Crystal	Symmetry	System	Theory	Remark	Result	experiment
monoclinic Sc2O3 (scandium oxide)	No. 12	-	r2SCAN+rVV10	-	theoretical band gap 4.34 eV	Sc2O3 (Ia-3): band gap 5.9 eV (single crystal)
orthorhombic calcium platinum germanide CaPt5Ge2	No. 71	-	r2SCAN	-	states at the Fermi level per eV per atom of its element (Ca 3d) 0.26; states at the Fermi level per eV per atom of its element (Pt 5d) 0.25; states at the Fermi level per eV per atom of its element (Ge 4s) 0.037; states at the Fermi level per eV per atom of its element (Ge 4p) 0.30	-
tetragonal Ge1 Ni2 Pd2 Si1	No. 99	-	HSE06	-	volume 12.9 Å³/atom	-
rhombohedral scandium indium aluminum nitride Sc6InAlN8	No. 160	-	PBEsol	doubtful	mean electronic relative permittivity 10.38; mean lattice thermal conductivity at 300 K 11.35 W/(m K); lattice thermal conductivity across the c axis at 300 K 12.79 W/(m K); lattice thermal conductivity along the c axis at 300 K 8.481 W/(m K); mean lattice thermal conductivity at 300 K with a single isotope of each element 11.36 W/(m K); long-wavelength refractive index (mean over directions) 3.222	-
monoclinic intermetallic La4Ni2Ag3	No. 10	-	r2SCAN	-	states at the Fermi level 0.79 per eV per atom	-
tetragonal manganese iron platinum nitride MnFe2PtN	No. 123	Fe 2p core level, reference: LaFePO, in space group 129	r2SCAN	-	binding energy from the Fermi level 707.24 eV; binding energy shift 0.44 eV; initial state part of the shift 0.96 eV; screening part of the shift -0.52 eV	-
orthorhombic calcium zinc phosphide CaZnP14	No. 62	-	r2SCAN	-	distance to the next valence band 0.01 eV	-
tetragonal strontium platinum gold germanide Sr2PtAu3Ge4	No. 115	-	r2SCAN	-	reflectance (450 nm) 46 %; reflectance (550 nm) 52 %; reflectance (633 nm) 57 %; reflectance (650 nm) 59 %	-
Fm-3m scandium antimonide (100)/Fm-3m calcium selenide (100) stack	-	-	r2SCAN+rVV10 with HSE06 band edges	this method failed a lab check: a barrier's change between two metals on one substrate	electron barrier 0.802 eV; hole barrier 2.04 eV	-
matlockite-type samarium oxychloride	-	-	r2SCAN	4f levels left out	theoretical band gap 5.34 eV	optical gap 4.74 eV (tetragonal layered, DyOCl-type, powder, diffuse reflectance spectroscopy)
Cu5ZnAl4	P4/mmm	-	r2SCAN	-	mean Bader basin volume (Cu) 16.9 Å³; mean Bader basin volume (Zn) 12.3 Å³; mean Bader basin volume (Al) 7.7 Å³	-
tetragonal platinum palladium silicide Pt4Pd3Si	No. 139	-	SevenNet-0 (machine-learned potential)	-	elastic constant C44 35.82 GPa; Poisson's ratio (Hill average) 0.435; longitudinal speed of sound in a polycrystal 3.846 km/s; transverse speed of sound in a polycrystal 1.304 km/s; elastic Debye temperature 178.5 K	-
Fm-3m titanium nitride (100)/Fm-3m lithium fluoride (100) interface	-	-	r2SCAN+rVV10	-	shortest distance across 2.78 Å; interface dipole 0.602 eV	-
tetragonal intermetallic TaCuAl	No. 129	-	PBEsol	-	formation energy -0.05 eV/atom	-
orthorhombic As1 Ba1 Ca1 Mg1 P1	No. 36	Ba vacancy (V_Ba)	HSE06	-	transition level above valence band (0/-1) 0.02 eV; transition level below conduction band (0/-1) 1.29 eV; transition level above valence band (-1/-2) 0.09 eV; transition level below conduction band (-1/-2) 1.22 eV	-
tetragonal palladium copper phosphide Pd5CuP	No. 123	-	r2SCAN	-	interband ε2 (3 eV) 13; interband ε2 (5 eV) 5.1	-
VIr	Cmmm	-	r2SCAN	-	states at the Fermi level per eV per atom of its element (V 3d) 0.50; states at the Fermi level per eV per atom of its element (Ir 5d) 0.14	-
hexagonal lanthanum copper germanide LaCuGe	No. 194	-	r2SCAN	-	states at the Fermi level per eV per atom of its element (La 5d) 0.36; states at the Fermi level per eV per atom of its element (La 4f) 0.019; states at the Fermi level per eV per atom of its element (Cu 3d) 0.040; states at the Fermi level per eV per atom of its element (Ge 4s) 0.002; states at the Fermi level per eV per atom of its element (Ge 4p) 0.087	-
Pbcn ditungsten carbide (010)/Pnma barium disilicate (100) interface	-	-	r2SCAN+rVV10	this method failed a lab check: work of separation	work of separation 0.669 J/m²	-
tetragonal intermetallic Zr4IrPd	No. 124	-	r2SCAN	-	quadrupole coupling size (Pd) 78.4 MHz; highest NQR line (Pd) 23.5 MHz	-
SrZnIn3	Cmcm	-	r2SCAN	-	volume 26.0 Å³/atom	-
HfIrSn	P-62m	-	r2SCAN	has imaginary modes	most imaginary phonon frequency -81 cm-1; highest phonon frequency 236 cm-1	-
hexagonal C2 Cr3 Ge1	No. 194	-	r2SCAN	metallic, and in good metals electrons carry most of the heat	bulk over shear modulus 1.67; longitudinal sound speed 6.51 km/s; transverse sound speed 3.76 km/s; mean sound speed 4.17 km/s; Debye temperature 560 K; minimum lattice thermal conductivity 1.6 W/(m K)	-
triclinic titanium oxide Ti6O7	No. 2	-	r2SCAN+U	-	electrons per atom (filled shells, Ti 3d) 2.4; band centre from the Fermi level (filled shells, Ti 3d) -3.33 eV; electrons per atom (filled shells, O 2p) 5.0; band centre from the Fermi level (filled shells, O 2p) -6.10 eV	-